c-Si, under an applied pressure of 8 GPa by PET-OMAD-S (machine-learned potential) → bulk modulus K 121 GPa; vs measured: Si (Fd-3m) at ambient pressure: bulk modulus = 99 GPa (experimental reference value)
KCuSe (potassium copper selenide) (P6_3/mmc, hexagonal) by r2SCAN meta-GGA → bulk modulus K 40 GPa
rocksalt PbTe (Fm-3m, cubic), under an applied pressure of 3 GPa by DFT (PBEsol) → bulk modulus K 58 GPa; vs measured: PbTe (cubic, Fm-3m) at ambient pressure: bulk modulus = 40.9 GPa (302 K)
La2ScAlO6 (lanthanum scandium aluminum oxide) (Cm, monoclinic) by DFT (PBEsol) → bulk modulus K 123 GPa
rhombohedral Bi (R-3m, rhombohedral), under an applied pressure of 2 GPa by PET-OMAD-S (machine-learned potential) → bulk modulus K 45 GPa; vs measured: Bi (I, R-3m) at ambient pressure: bulk modulus = 31.5 GPa
Sr2CaNSb (P4/mmm, tetragonal) by DFT (PBEsol) → bulk modulus K 53 GPa
ordered Ge0.25Si0.75 (Fmm2, orthorhombic), ε_[100] = -1%, uniaxial by DFT (PBEsol) → bulk modulus K 82 GPa
SrZn2As2 (strontium zinc arsenide) (P-3m1, trigonal) by PET-OMAD-S (machine-learned potential) → bulk modulus K 58 GPa
chalcopyrite AgGaTe2 by DFT (PBEsol) → bulk modulus K 49 GPa; vs measured: bulk modulus = 41.2 GPa (by x-ray diffraction under pressure, on a powder)
ordered CdTe0.75S0.25 (P-43m, cubic) by DFT (PBEsol) → bulk modulus K 46 GPa
V2Ga intermetallic (I4/mcm, tetragonal) by DFT (PBE) → bulk modulus K 153 GPa
RbYS2 (rubidium yttrium sulfide) (R-3m, rhombohedral), (0001) plane strained biaxially by -0.8% by DFT (PBEsol) → bulk modulus K 48 GPa
tetragonal NaTaO3 (P4/mbm, tetragonal) by r2SCAN meta-GGA → bulk modulus K 155 GPa
ordered Ta0.75Nb0.25C (Cmmm, orthorhombic) by r2SCAN meta-GGA → bulk modulus K 330 GPa
ordered Sn0.5Ge2.5N4 (I-4, tetragonal) by MACE-MPA-0 (machine-learned potential) → bulk modulus K 171 GPa
In3P2As (P3m1) by PET-OMAD-S (machine-learned potential) → bulk modulus K 61 GPa